Calculated properties

Crystal	Symmetry	System	Functional	Remark	Result	observed
SrSeO4	P21/c, No. 14	holes	HSE06 with spin–orbit coupling	The holes are so heavy that they may hop rather than move in bands, which the calculation assumes	Seebeck coefficient at 900 K (doping 1e+18 per cm³) 860 μV/K; Seebeck coefficient at 900 K (doping 1e+19 per cm³) 661 μV/K; Seebeck coefficient at 900 K (doping 1e+20 per cm³) 463 μV/K; Seebeck coefficient at 900 K (doping 1e+21 per cm³) 265 μV/K	-
PbBrCl	R-3m	-	HSE06	-	calculated least direct gap 3.66 eV; calculated band gap with spin-orbit coupling 2.94 eV; calculated least direct gap with spin-orbit coupling 3.10 eV	-
Ag2NiMnO4	P2/m, No. 10	-	r2SCAN+U	-	field gradient Vzz (Ni) 4.10 ×10²¹ V/m²; field gradient's asymmetry (Ni) 0.12; quadrupole coupling size (Ni) 16.0 MHz; highest NQR line (Ni) 8.04 MHz; field gradient Vzz (Mn) -4.89 ×10²¹ V/m²; field gradient's asymmetry (Mn) 0.71	-
CaLaAu2	P21/m, No. 11	-	r2SCAN	-	reflectance (450 nm) 30 %; reflectance (550 nm) 56 %; reflectance (633 nm) 60 %; reflectance (650 nm) 60 %	-
Ca3SiO	Imma, No. 74	-3% biaxial strain in the (010) plane	PBEsol	-	energy relative to the unstrained cell 18.95 meV/atom; mean in-plane stress, positive in tension -5.353 GPa	-
Ba6PtAu2	P21/c, No. 14	-	r2SCAN	-	resistivity times mean free path along worst axis 63.9 ×10⁻¹⁶ Ω m²	-
SnS	Cmcm	-	r2SCAN+rVV10	-	mean Bader charge (Sn) 1.01 e; mean Bader charge (S) -1.01 e	-
CaYRhPd	P4mm	-	r2SCAN	-	plasma frequency 3.20 eV; rms Fermi velocity 4.95 ×10⁵ m/s; resistivity times mean free path 27.0 ×10⁻¹⁶ Ω m²; lowest plasma frequency 2.67 eV; highest plasma frequency 4.05 eV; resistivity times mean free path along best axis 19.0 ×10⁻¹⁶ Ω m²	-
La3Sc7Pt4	C2/m, No. 12	-	r2SCAN	-	plasma frequency 2.02 eV; rms Fermi velocity 1.88 ×10⁵ m/s; resistivity times mean free path 24.5 ×10⁻¹⁶ Ω m²; lowest plasma frequency 1.79 eV; highest plasma frequency 2.40 eV; resistivity times mean free path along best axis 18.3 ×10⁻¹⁶ Ω m²	-
Y2VO5	C2/c, No. 15	-	r2SCAN+U	-	volume 14.0 Å³/atom	-
InGa6As5Sb2	Imm2, No. 44	at 1.5 GPa	r2SCAN	-	volume 24.6 Å³/atom	-
CuS2	R-3m, No. 166	-	LDA	without LO-TO splitting	top optical phonon 293 cm-1	CuS2 (Pa-3): highest zone-centre phonon = 512 cm⁻¹ (powder, Raman scattering in a diamond anvil cell)